Simulation summary

Task: estimate the DFT (PBEsol) result for a (0 0 1)-oriented surface of Ti2NbSi (space group P4_2/n, tetragonal).
Answer: surface energy per unit area 2.36 J/m2

Q: What does r2SCAN+rVV10 give for BaNi4Bi12 (space group Im-3, cubic)?
A: The imaginary part of the interband dielectric function at 3 eV is 17 and the imaginary part of the interband dielectric function at 5 eV is 5.1.

Task: estimate the r2SCAN meta-GGA result for a statistically disordered mixed crystal of B0.933Ga0.067P (space group P6_3mc, hexagonal).
Answer: average volume per atom 12.2 Å³ per atom

Task: estimate the r2SCAN meta-GGA result for Ce2Ni3CuSi4 (space group P-4m2, tetragonal).
Answer: mean Bader charge on cerium atoms 1.53 e, mean Bader charge on nickel atoms -0.75 e, mean Bader charge on copper atoms -0.36 e and mean Bader charge on silicon atoms -0.11 e

Task: estimate the a dielectric-dependent hybrid + spin-orbit coupling result for a CaSnO3/Ca0.5Pb0.5ZrO3 heterostructure on a (001) CaSnO3 substrate.
Answer: valence band offset ΔEv (positive if lower in the second layer) -1.824 eV, calculated band gap Eg of the first layer 4.986 eV and calculated band gap Eg of the second layer 4.290 eV

Task: estimate the r2SCAN+rVV10 result for ZrTi2Te4 (space group C2/m, monoclinic).
Answer: Zr 4d PDOS per atom integrated over occupied states 3.1, centroid of the occupied Zr 4d PDOS (EF = 0) -2.89 eV, Ti 3d PDOS per atom integrated over occupied states 2.9, centroid of the occupied Ti 3d PDOS (EF = 0) -2.03 eV, Te 5s PDOS per atom integrated over occupied states 1.8 and centroid of the occupied Te 5s PDOS (EF = 0) -12.00 eV

Q: What does r2SCAN+rVV10 give for Ba6As3O (space group Cmc2_1, orthorhombic)?
A: The Ba 5p PDOS per atom integrated over occupied states is 5.9, the centroid of the occupied Ba 5p PDOS (EF = 0) is -14.27 eV, the As 4s PDOS per atom integrated over occupied states is 1.8, the centroid of the occupied As 4s PDOS (EF = 0) is -9.96 eV, the As 4p PDOS per atom integrated over occupied states is 4.8 and the centroid of the occupied As 4p PDOS (EF = 0) is -2.01 eV.

Task: estimate the r2SCAN+rVV10 with HSE06 band edges result for a missing Ba atom in Ba4TiSb4 (space group P4_2/nmc, tetragonal).
Answer: (+2/0) CTL above the VBM 0.09 eV, (+2/0) CTL below the CBM 1.00 eV, (-1/-2) CTL above the VBM 0.37 eV and (-1/-2) CTL below the CBM 0.72 eV

Task: estimate the r2SCAN+rVV10 result for Pnnm CrB4(001) on C2/c Ta2O5(100).
Answer: smallest cross-interface atomic separation 1.48 angstrom and potential step due to the interface dipole -0.14 eV

Q: What does r2SCAN meta-GGA give for Ca2NiSi (space group Amm2, orthorhombic)?
A: The Ni 3d PDOS per atom integrated over occupied states is 9.1, the centroid of the occupied Ni 3d PDOS (EF = 0) is -1.69 eV, the Si 3p PDOS per atom integrated over occupied states is 4.0 and the centroid of the occupied Si 3p PDOS (EF = 0) is -2.31 eV.

Task: estimate the r2SCAN+rVV10 result for La2Sc2CBi2 (space group I4/mmm, tetragonal).
Answer: C11 142 GPa, C12 49.6 GPa, C13 34.0 GPa, C33 130 GPa, C44 23.5 GPa and C66 86.2 GPa

Q: What does DD-RSH-CAM give for C10H4N4S4 (space group P2_1/c, monoclinic)?
A: The calculated band gap is 3.52 eV.
In the lab, it shows an optical gap of 2.61 eV (powder, diffuse reflectance).

Q: What does r2SCAN meta-GGA give for rubidium hexaboride (space group Pm-3m, cubic)?
A: The D_calc is 3.21 g cm⁻³ and the DOS at the Fermi level is 0.18 per eV per atom.

Task: estimate the DFT (PBEsol) result for Cu2CdGeS4 (space group P1).
Answer: ΔEf -0.42 eV/atom

Task: estimate the r2SCAN meta-GGA result for MnGeO (space group Pmn2_1, orthorhombic).
Answer: O 2p PDOS per atom integrated over occupied states 5.1 and centroid of the occupied O 2p PDOS (EF = 0) -5.50 eV

Q: What does r2SCAN meta-GGA give for the (101) surface of ErPt2Si2 (space group I4/mmm) (ending in half a plane of Er over Pt)?
A: The surface energy per unit area is 1.39 J/m2.